{"compound": "BaPuO3", "space_group": "Pm-3m", "method": "DFT-r2SCAN", "energy of cohesion [eV per atom]": 6.05, "calculated density [g cm⁻³]": 8.41, "ΔEf with SOC [eV per atom]": -3.321, "observed": "density 8.52 g/cm³ (cubic); BaPuO3 (Pnma): formation enthalpy -1661 kJ/mol (a second-law value, by Knudsen-cell mass spectrometry)"}
{"compound": "PdAm(IO3)4", "space_group": "P1", "method": "DFT-r2SCAN", "energy of cohesion [eV per atom]": 3.21, "calculated density [g cm⁻³]": 5.98, "ΔEf with SOC [eV per atom]": -0.677}